At the DFT-r2SCAN level, Mo5RuV6 in Immm shows a single-crystal elastic constant C44 of 73.0 GPa, a single-crystal elastic constant C55 of 144 GPa and a single-crystal elastic constant C66 of 72.2 GPa.
According to DFT-r2SCAN, SrSeO3 in P21/m has a shear modulus of elasticity of 29.5 GPa, a Young's modulus E of 75.7 GPa, a Poisson coefficient of 0.28, a density of 4.65 g/cm³, a bulk modulus (K) of 55.1 GPa and an A^U of 1.4.
At the AM05 level, Hf2RuTa2W in Pmm2 (periodic 2/2 multilayer) (remark: doubtful: it includes the strain energy of another functional's geometry) shows a ΔHf of -0.16 eV per atom.
At the r2SCAN+U+rVV10 level, F8RbSn2V in P-1 shows a net magnetization of 0.17 Bohr magnetons per atom.
According to MS1, Ca2MgNBi in P4/mmm has a volume of 21.7 Å^3/atom.
According to SCAN+rVV10, CaSnZn in P4/nmm has a volume of 24.1 Å^3/atom. Measurements on CaSnZn (P63mc) find a volume of 23.86 Å³/atom (diffraction).
According to DFT-r2SCAN, In3N2Y7 in Cmmm has a shear modulus of elasticity of 52 GPa and a Young's modulus E of 128 GPa.
At the EAM (force field) level, CoCu6Ni in P3m1 shows a shear modulus (VRH average) of 53.61 GPa, an E_VRH of 142.4 GPa, a c11 of 232.2 GPa, a c12 of 119.6 GPa, a c13 of 70.92 GPa and a c33 of 257.2 GPa.
At the DFT-r2SCAN level, CuSb in Cmcm shows a volume-specific absorption cross-section σ_abs/V of a small sphere in H₂O (400–700 nm) of 20 μm²/μm³ and a volume-specific absorption cross-section σ_abs/V of a small sphere in H₂O (700–1350 nm) of 3.7 μm²/μm³.
According to r2SCAN+D3(BJ), 3R-CCl2Lu2 has a computed bandgap of 1.21 eV.
At the optPBE-vdW level, GeNiZr in P4/nmm shows a volume of 16.2 Å^3/atom.
At the r2SCAN+SOC level, mobile electrons in GeTe in Pnma (remark: The undoped crystal's own electrons and holes change the coefficient by 10 μV/K or more up to 10¹⁹ per cm³ at 600 K and up to 10¹⁹ at 900 K, and the second set's often at heavier doping and lower temperature too. Those values hang on the gap, and on giving electrons and holes the same relaxation time. r2SCAN usually makes a gap too narrow. HSE06 gives these bands a gap of 0.48 eV) shows a Seebeck coefficient α for a doping density of 1e+18/cm³ at 600 K of -113 μV K⁻¹, a Seebeck coefficient α for a doping density of 1e+19/cm³ at 600 K of -287 μV K⁻¹, a Seebeck coefficient α for a doping density of 1e+20/cm³ at 600 K of -148 μV K⁻¹ and a Seebeck coefficient α for a doping density of 1e+21/cm³ at 600 K of -58 μV K⁻¹.
At the r2SCAN+rVV10 with HSE06 band edges level, a F(S) center in NbS3 in P21/c (Wyckoff position 4e at (0.13, 0.07, 0.92)) (remark: further charges may be stable) shows a PL band width W(300 K) for hole capture by the -1 state of 0.28 eV.
At the r2SCAN+rVV10 level, AsInSeZn in P-4m2 shows a shear modulus of elasticity of 27 GPa and a Young's modulus E of 70 GPa.
At the DFT-r2SCAN level, Cd3Na2O14P4 in P-1 shows an electron effective mass at 3° from the a axis of 0.42 mₑ, an effective electron mass at 15° to the [1−1−1] direction of 0.47 mₑ and an effective electron mass at 11° to the [01−1] direction of 0.55 mₑ.
At the DFT-HSE06 level, Br2I2Ta in Immm shows a computed bandgap of 1.82 eV.
According to r2SCAN+rVV10, AgY3 in Pnma has a density of 5.43 g/cm³, an energy relative to competing phases of 35 meV atom⁻¹, a cohesion energy of 4.18 eV per atom and a N(EF) of 0.60 per eV per atom.
According to DFT-HSE06, the O(C)-C(i) complex in diamond (C) has an association energy (EF at the VBM, positive means attraction) of 6.11 eV, an association energy (EF at midgap, positive means attraction) of 9.61 eV, an association energy (EF at the CBM, positive means attraction) of 7.18 eV and an association energy (neutral defects, positive means attraction) of 9.61 eV.
At the r2SCAN+rVV10 level, LaS4SiTl in P21 shows a shortest Si–S distance of 2.10 Å, a shortest La–S distance of 2.89 Å and a shortest Tl–S distance of 3.25 Å.
According to HSE06+SOC, Si0.875Sn0.125/Si0.34375Ge0.5625Sn0.09375 on Ge(001) has a conduction-band edge of Si0.34375Ge0.5625Sn0.09375 above that of Si0.875Sn0.125 of 0.459 eV and a computed bandgap of Si0.34375Ge0.5625Sn0.09375 of 0.843 eV.
According to r2SCAN+D3(BJ), K2TiTeO6 in Fm-3m has a lowest optical phonon frequency at Γ (imaginary shown as negative) of 170.4 cm^-1, a mean electronic dielectric constant ε∞ of 4.886, a long-wavelength index of refraction (isotropic average) of 2.210 and a birefringence n∥ − n⊥ relative to the optic axis of 0.000.
According to DFT-HSE06, cadmium-site vanadium in BeCd4Se5 in I-4 has an ε(1+/0) − Ev of 1.18 eV and an Ec − ε(1+/0) of 0.79 eV.
According to r2SCAN+D3(BJ), SiTe2 in Ibam (+1.5% (001) biaxial strain, out-of-plane dimension fixed) has a lowest optical phonon frequency at Γ (imaginary shown as negative) of 40.01 cm^-1.
At the DFT-r2SCAN level, Ag3Al2La in Cmcm shows a mean Bader atomic volume of lanthanum of 24.9 Å³, a mean Bader atomic volume of silver of 25.3 Å³ and a mean Bader atomic volume of aluminum of 11.7 Å³.